DFT results

With hybrid DFT (HSE06), we obtain for Mg2ScSn (P4/mmm) (-1.2% biaxial strain in the (001) plane) a wavenumber of the lowest-lying optical phonon at the Brillouin zone centre (negative if imaginary) of 143.9 cm^-1.

With r2SCAN+SOC, we obtain for holes in Zr3SiO8 (I-42m, tetragonal) a thermoelectric power at 900 K and a carrier density of 1e+18 cm⁻³ of 854 μV K⁻¹, a thermoelectric power at 900 K and a carrier density of 1e+19 cm⁻³ of 656 μV K⁻¹, a thermoelectric power at 900 K and a carrier density of 1e+20 cm⁻³ of 458 μV K⁻¹ and a thermoelectric power at 900 K and a carrier density of 1e+21 cm⁻³ of 260 μV K⁻¹.

Calculations on BaMoO3 (P6_3/mmc, hexagonal) with DFT (r2SCAN) yield a maximum local magnetic moment of 0.65 Bohr magnetons, a saturation magnetization of 0.00 T and a spin polarization ratio at the Fermi energy (absolute value) of 0.00 %.

Calculations on Sc4TiAu5 (P4/mmm, tetragonal) with DFT (r2SCAN) yield a lightness (L*) of 67, a CIELAB red-green coordinate a* of 12, a b* (CIELAB color) of 12 and a metric chroma C*_ab of 17.

Calculations on ordered Ta1.5Nb1.5Ir (R32, rhombohedral) with DFT (r2SCAN) yield an interband contribution to ε_2 at 3 eV of 19 and an interband contribution to ε_2 at 5 eV of 11.

Calculations on chalcopyrite CuAlS2 (I-42d, tetragonal) (uniaxial strain ∥ [001]: +3%, transverse dimensions constant) with DFT-PBEsol (remark: without LO-TO splitting) yield a highest Γ-point phonon frequency of 422 cm^-1. Experimentally, unstrained CuAlS2 (I-42d) has a highest zone-centre phonon of 446 cm⁻¹ (single crystal, 300 K, Raman scattering).

With DFT-PBEsol, we obtain for Na2CdGeSe2S2 (C2) an average electronic part of the relative permittivity of 6.320 and an orientationally averaged refractive index in the long-wavelength limit of 2.514.

With r2SCAN+rVV10, we obtain for La3AlVSe7 (P6_3, hexagonal) a root-mean-square displacement of La along one axis at 298 K of 0.099 angstrom, a root-mean-square displacement of Al along one axis at 298 K of 0.098 angstrom, a root-mean-square displacement of V along one axis at 298 K of 0.090 angstrom and a root-mean-square displacement of Se along one axis at 298 K of 0.096 angstrom.